First-principles data

According to r2SCAN, the La-Pd-Zn compound LaPd9Zn3 in C2/m has an average volume per atom of 16.0 A^3/atom.

At the HSE06 level, the copper iron rhodium oxide CuFeRh2O5 in P-6m2 shows an average volume per atom of 11.2 A^3/atom.

At the r2SCAN+U level, the thallium copper oxide TlCuO in I4/m shows an average volume per atom of 20.1 A^3/atom.

At the r2SCAN level, the Li-Co-Rh-Ga compound Li2Co2Rh2Ga5 in Pmmn shows an average volume per atom of 13.0 A^3/atom.

According to r2SCAN, the strontium lanthanum niobium arsenide Sr2La2NbAs5 in P21/m (NM calculation) has an average volume per atom of 28.7 A^3/atom.

At the r2SCAN level, the mercury zinc sulfide Hg2ZnS3 in Cmc21 shows an average volume per atom of 23.6 A^3/atom.

At the PBEsol level, the Ta-Ag compound Ta2Ag in Fmmm shows an average volume per atom of 17.3 A^3/atom.

According to EAM (force field), Ta5W4Al in P4/mmm has an average volume per atom of 17.1 A^3/atom.

At the HSE06 level, the cesium gadolinium sulfide CsGdS2 in P63/mmc shows an average volume per atom of 29.8 A^3/atom. Experiment gives it a volume of 29.35 Å³/atom (293 K, diffraction).

At the HSE06 level, the Co-Pt-Ni-Al compound CoPtNi2Al4 in I4mm shows an average volume per atom of 12.3 A^3/atom.

According to r2SCAN, the yttrium palladium boride Y2Pd6B in R-3m has an average volume per atom of 16.2 A^3/atom.

According to r2SCAN, the sodium silver iridium chloride NaAgIrCl6 in P-31c has an average volume per atom of 23.0 A^3/atom.

At the PET-OMat-S (machine-learned potential) level, TiWRu6Al4 in Pmmm shows an average volume per atom of 14.1 A^3/atom.

At the MACE-MPA-0+D3(BJ) (machine-learned potential) level, the sodium mercury gallium sulfide NaHg2GaS4 in I-42m shows an average volume per atom of 24.2 A^3/atom.

According to MACE-MPA-0 (machine-learned potential), the Mg-Au-Zn compound Mg2AuZn3 in R-3m has an average volume per atom of 17.1 A^3/atom.

According to r2SCAN, the W-Pt compound WPt3 in I4/mmm has an average volume per atom of 15.2 A^3/atom.

At the AM05 level, tetragonal perovskite potassium niobate shows an average volume per atom of 12.9 A^3/atom. As measured, KNbO3 (P4mm) has a volume of 12.98 Å³/atom (diffraction).

According to PBEsol, BaAs3 in C2/m (+1% uniaxial strain along [001]) has an average volume per atom of 26.8 A^3/atom.

At the r2SCAN+rVV10 level, C12H20Cl2N2OPt in P-1 shows an average volume per atom of 9.2 A^3/atom.

According to HSE06, ordered Ba0.5Sr0.5MgGe in P4mm has an average volume per atom of 27.7 A^3/atom.

According to HSEsol, Mg4Cd8Zn3BeTe16 in I-4 has an average volume per atom of 31.6 A^3/atom.

According to MACE-MPA-0 (machine-learned potential), infinite-layer SrCuO2 (under uniaxial strain of +3.6% in the [110] direction) has an average volume per atom of 13.9 A^3/atom.

According to r2SCAN+rVV10, the magnesium antimonide MgSb in Pbca has an average volume per atom of 28.2 A^3/atom.

At the PET-OMAD-S (machine-learned potential) level, Ga4NAs2P in R3m (at 7.5 GPa) shows an average volume per atom of 17.6 A^3/atom.

According to r2SCAN, yttrium hexaboride in Pm-3m has an average volume per atom of 9.8 A^3/atom.

According to r2SCAN, the Na-Ca-In compound NaCaIn4 in P-6m2 has an average volume per atom of 26.7 A^3/atom.

At the EAM (force field) level, MoSi2-type AlAu2 in I4/mmm shows an average volume per atom of 17.4 A^3/atom.

According to r2SCAN+rVV10, ordered Rb0.5Li0.5PbBr3 in R3 has an average volume per atom of 34.4 A^3/atom.

According to r2SCAN, the thallium iridium sulfide Tl4IrS4 in C2/m has an average volume per atom of 23.3 A^3/atom.

At the r2SCAN+U level, the manganese protactinium niobium oxide Mn2PaNbO8 in P1 shows an average volume per atom of 11.1 A^3/atom.

According to LDA, the magnesium silver fluoride MgAgF4 in P21/c has an average volume per atom of 11.3 A^3/atom.

At the r2SCAN level, TlV2TeO8 in C2/m shows an average volume per atom of 16.6 A^3/atom.